monoclinic CaDyTiNbO$_{4}$N$_{2}$ (Pc, no. 7) by HSE06 hybrid DFT (remark: 4f levels left out) -> calculated E$_{gap}$ 2.83 eV
trigonal Nb$_{2}$Mo$_{4}$PdHg$_{5}$C$_{4}$ (P$\bar{3}$m1, no. 164) by r2SCAN meta-GGA -> formation enthalpy -0.13 eV per atom
triclinic C$_{16}$H$_{14}$CoN$_{4}$O$_{2}$S$_{2}$ (P$\bar{1}$, no. 2) by r2SCAN+rVV10 -> 2p orbital population per N atom (occupied states) 3.7, N 2p-band center vs. VBM (occupied states) -4.84 eV, 1s orbital population per H atom (occupied states) 0.7, H 1s-band center vs. VBM (occupied states) -6.19 eV, 3p orbital population per S atom (occupied states) 4.3, S 3p-band center vs. VBM (occupied states) -2.84 eV
TaMoRuPt (Pmmm) by r2SCAN meta-GGA -> V/N 15.3 Å^3/atom
monoclinic Li$_{4}$(O$_{2}$)$_{3}$ (Cc, no. 9), (110) surface, half a layer of Li termination above O and, on the other side, half a layer of Li termination above LiO by r2SCAN meta-GGA -> averaged surface energy E$_{surf}$ 0.45 J/m^2, mean tensile surface stress τ (in-plane average) 0.1 N/m
chalcopyrite ZnSiAs$_{2}$ by r2SCAN meta-GGA -> ordinary index of refraction n$_{o}$ (E ⊥ c) 3.309, refractive index for light polarized along the c axis 3.339; vs lab value: refractive index 3.1733 (at 11000 nm, in the basal plane, prism), refractive index 3.2692 (at 2000 nm, along c, prism)
orthorhombic magnesium zinc oxide Mg$_{3}$ZnO$_{4}$ (Pmmm, no. 47), +2.4% biaxial strain in the (001) plane by HSE06 hybrid DFT -> calculated smallest valence-to-conduction band gap at the same k-point 5.105 eV
tetragonal Mg$_{5}$TeSe$_{4}$ (I$\bar{4}$m2, no. 119), (1110) surface, Mg$_{5}$TeSe$_{4}$ termination above Mg$_{5}$TeSe$_{4}$ by r2SCAN+rVV10 -> surface energy per unit area 0.58 J/m^2
orthorhombic cesium lithium vanadium sulfide Cs$_{2}$LiVS$_{4}$ (Fddd, no. 70), electrons as charge carriers by r2SCAN + spin-orbit coupling -> Seebeck coefficient α for a doping density of 1e+18/cm³ at 600 K -670 uV/K, Seebeck coefficient α for a doping density of 1e+19/cm³ at 600 K -472 uV/K, Seebeck coefficient α for a doping density of 1e+20/cm³ at 600 K -279 uV/K, Seebeck coefficient α for a doping density of 1e+21/cm³ at 600 K -123 uV/K
C18H14N4O2 (P-1) by r2SCAN+rVV10 -> electric field gradient V$_{zz}$ at O -15.2 ×10²¹ V/m², oxygen electric field gradient (EFG) asymmetry parameter 0.31, magnitude of the O quadrupole coupling constant 9.39 MHz, position of the highest-frequency peak in the oxygen NQR spectrum 2.77 MHz
orthorhombic P$_{4}$N$_{6}$O (Pnnm, no. 58), Ge incorporated on the P sublattice (Ge$_{\mathrm{P}}$) (next to 4 N), 1 in 16 by DFT (PBEsol) -> cell spin magnetic moment 0.974 Bohr magnetons, maximum local spin moment 0.077 Bohr magnetons
cubic indium gallium arsenide InGa$_{7}$As$_{8}$ (F$\bar{4}$3m, no. 216) by r2SCAN meta-GGA -> directionally averaged linear thermal expansion coefficient α$_{L}$ at 100 K 3.1 ppm/K, directionally averaged linear thermal expansion coefficient α$_{L}$ at 200 K 5.8 ppm/K, directionally averaged linear thermal expansion coefficient α$_{L}$ at 300 K 6.6 ppm/K, directionally averaged linear thermal expansion coefficient α$_{L}$ at 400 K 6.9 ppm/K, directionally averaged linear thermal expansion coefficient α$_{L}$ at 500 K 7.0 ppm/K, directionally averaged linear thermal expansion coefficient α$_{L}$ at 700 K 7.1 ppm/K